Simulation summary

[DFT (r2SCAN)] CrB-type YGe, neutral Y vacancy, Y-rich conditions: defect formation energy = 3.19 eV
[r2SCAN+rVV10] rhombohedral silver scandium telluride (AgScTe₂) [R-3m]: nearest neighbours (Sc–Te) = 2.94 Å, nearest neighbours (Ag–Te) = 3.01 Å
[hybrid DFT (HSE06)] LiMn2O4 [C2/m]: theoretical least direct gap = 2.38 eV; vs measured: LiMn2O4 (Fd-3m): band gap = 1.2 eV
[DFT (r2SCAN)] monoclinic silver chromium hafnium sulfide (AgCrHfS₄) [Cm]: bulk modulus = 52 GPa
[DFT (r2SCAN)] Ag2AuAl [I4/mmm]: resistivity times mean free path along worst axis = 14.8 ×10⁻¹⁶ Ω m²
[r2SCAN+rVV10] Sr3Pa2PuAs6 [C2/m]: states at the Fermi level per eV per atom of its element (Sr 4d) = 0.23, states at the Fermi level per eV per atom of its element (Pa 6d) = 0.25, states at the Fermi level per eV per atom of its element (Pa 5f) = 2.29, states at the Fermi level per eV per atom of its element (Pu 6d) = 0.35, states at the Fermi level per eV per atom of its element (Pu 5f) = 0.74, states at the Fermi level per eV per atom of its element (As 4s) = 0.001
[DFT (r2SCAN)] trigonal rubidium sodium beryllium hydride (Rb₃NaBe₂H₈) [P-3m1]: shear modulus = 14.2 GPa, Young's modulus = 34.8 GPa, Poisson ratio = 0.22, density = 2.39 g/cm³, hydrostatic bulk modulus = 21.0 GPa, universal anisotropy index = 0.36
[DFT (r2SCAN)] LiNbO3-type MgTiO₃ [R3c]: refractive indices for light polarised (across c) = 2.203, refractive indices for light polarised (along c) = 2.089; vs measured: MgTiO3 (geikielite, R-3): refractive index = 2.31 (single crystal, in the basal plane, natural mineral), refractive index = 1.95 (single crystal, along c, natural mineral)
[DFT (r2SCAN)] monoclinic intermetallic Pd₅Cu [C2/m]: site moments (Cu) = 0.05 μB
[DFT (r2SCAN)] orthorhombic calcium molybdenum oxide (CaMoO₃) [Pnma], (100) surface, top layer 2 O, then Ca: moment within spheres of topmost atoms (Mo) = 0.71 μB
[r2SCAN with HSE06 band edges] AgCu2PS4 [I-42m], interstitial H, in the growth that favours it most: formation energy with Fermi level at valence band top (charge +1) = 0.70 eV, formation energy with Fermi level at valence band top (charge 0) = 2.39 eV, formation energy with Fermi level at valence band top (charge -1) = 3.23 eV, formation energy with Fermi level at valence band top (charge -2) = 5.94 eV, formation energy with Fermi level at valence band top (charge -3) = 8.68 eV
[r2SCAN+rVV10 with HSE06 band edges] hexagonal W₃Te₂Se₄ [P-6m2], W vacancy, Wyckoff position 1a (0, 0, 0): transition level above valence band (+2/+1) = 0.10 eV, transition level below conduction band (+2/+1) = 0.99 eV, transition level above valence band (+1/0) = 0.41 eV, transition level below conduction band (+1/0) = 0.68 eV, transition level above valence band (0/-1) = 0.75 eV, transition level below conduction band (0/-1) = 0.34 eV
[PBEsol+DMFT] orthorhombic intermetallic RhCo₃Ag₂ [Amm2]: theoretical band gap = 0.00 eV
[PET-MAD-S 1.6 (machine-learned potential)] cubic strontium aluminum vanadium oxide (Sr₂AlVO₆) [Fm-3m]: lowest optical phonon at the zone centre (negative if imaginary) = 143.9 cm⁻¹
[hybrid DFT (HSE06)] rhombohedral Be₂(BO₃)F (10-14) surface [R-3c], top layer O, then Be, from the bulk band edges: surface ionization energy = 9.42 eV
[r2SCAN+U] triclinic Cr₄OF₁₁ [P1]: shear modulus = 51.0 GPa, Young's modulus = 115 GPa, Poisson ratio = 0.12, density = 3.93 g/cm³, hydrostatic bulk modulus = 45.7 GPa, universal anisotropy index = 2.6
[r2SCAN+rVV10] K2Dy2USe6 [C2/m]: largest spin moment within a sphere without 4f moments = 1.99 μB
[DFT (r2SCAN)] monoclinic yttrium rhodium iridium boride (Y₂Rh₃Ir₃B₄) [P2/m]: mean Bader basin volume (Y) = 13.8 Å³, mean Bader basin volume (Rh) = 15.9 Å³, mean Bader basin volume (Ir) = 17.8 Å³, mean Bader basin volume (B) = 7.5 Å³
[DFT (r2SCAN)] cubic intermetallic NbV₄W [F-43m]: bulk modulus = 225 GPa
[DFT (r2SCAN)] monoclinic Bi₂(SO₄)₃ [C2/c]: energy above hull = 0.0 meV/atom, cohesive energy = 4.26 eV/atom, density = 4.83 g/cm³, formation energy with spin-orbit coupling = -1.399 eV/atom; vs measured: Bi2(SO4)3 (phase not stated): density = 5.08 g/cm³, formation enthalpy = -607.1 kcal/mol (298 K)
[r2SCAN+rVV10] C12H12Cl4N2O2Pu [P-1]: bulk over shear modulus = 2.36, longitudinal sound speed = 3.40 km/s, transverse sound speed = 1.77 km/s, mean sound speed = 1.98 km/s, Debye temperature = 256 K, minimum lattice thermal conductivity = 0.73 W/(m K)
[hybrid DFT (HSE06)] corundum (Al₂O₃), defect pair of an O vacancy and Y on the Al site (remark: a lower state of Y_Al–v_O(+3) may be missing): binding energy (positive if they attract) (Fermi level at the valence band's top) = 0.79 eV
[r2SCAN+U] CuMg14NiO16 [Pmmm]: electrons per atom (filled shells, Cu 3d) = 9.2, band centre from the valence band top (filled shells, Cu 3d) = -3.88 eV, electrons per atom (filled shells, Ni 3d) = 8.2, band centre from the valence band top (filled shells, Ni 3d) = -3.07 eV, electrons per atom (filled shells, O 2p) = 5.5, band centre from the valence band top (filled shells, O 2p) = -2.97 eV
[r2SCAN+U] monoclinic TlMn₃(BO₃)₄ [C2]: electron density of states mass = 0.63 m_e, effective density of conduction states at 300 K = 1.3e+19 per cm³, distance to the next conduction band of its spin = 0.45 eV, distance to the conduction bottom of the other spin = 0.04 eV, hole mass = 2.9 m_e, hole density of states mass = 2.7 m_e
[DFT (r2SCAN)] orthorhombic ruthenium silicide (RuSi₂) [Cmce] (remark: without LO-TO splitting): top optical phonon = 476 cm-1
[r2SCAN with the gap of HSE06, with independent particles] trigonal ScHf₂Ir₂PtSb₃ [P3m1]: film's extinction coefficient k at 365 nm = 2.41, film's refractive index n at 365 nm = 4.24
[DFT (r2SCAN)] rocksalt BaSe: elastic constant C11 = 88.1 GPa, elastic constant C12 = 14.1 GPa, elastic constant C13 = 14.1 GPa, elastic constant C33 = 88.1 GPa, elastic constant C44 = 16.5 GPa, elastic constant C66 = 16.5 GPa
[r2SCAN with HSE06 band edges] tetragonal BeCN₂ [I-42d], interstitial N: transition level above valence band (+1/0) = 1.61 eV, transition level below conduction band (+1/0) = 4.20 eV, transition level above valence band (0/-1) = 2.00 eV, transition level below conduction band (0/-1) = 3.81 eV, transition level above valence band (-1/-2) = 4.22 eV, transition level below conduction band (-1/-2) = 1.59 eV
[DFT (r2SCAN)] monoclinic Hg₃AsO₄ [P2₁/c]: elastic constant (C44) = 39.5 GPa, elastic constant (C55) = 12.3 GPa, elastic constant (C66) = 12.5 GPa, elastic constant (C15) = -2.9 GPa, elastic constant (C25) = -1.1 GPa, elastic constant (C35) = 0.0 GPa
[DFT (r2SCAN)] tetragonal intermetallic La₅ZnAl₄ [P4/mmm]: states at the Fermi level = 0.62 per eV per atom
[DFT (PBEsol)] rhombohedral Sc₂GeS [R-3m]: density of states within about 0.2 eV of the Fermi level = 0.338 states/eV per atom, mean Fermi velocity = 4.258 10⁵ m/s, shear modulus (Hill average) = 41.95 GPa, Young's modulus (Hill average) = 108.9 GPa, elastic constant C11 = 127.8 GPa, elastic constant C12 = 67.21 GPa
[DFT (r2SCAN)] La3CoAl3Sn2 [P-62m]: nearest neighbours (Co–Al) = 2.76 Å, nearest neighbours (La–Co) = 2.89 Å, nearest neighbours (Al–Sn) = 3.08 Å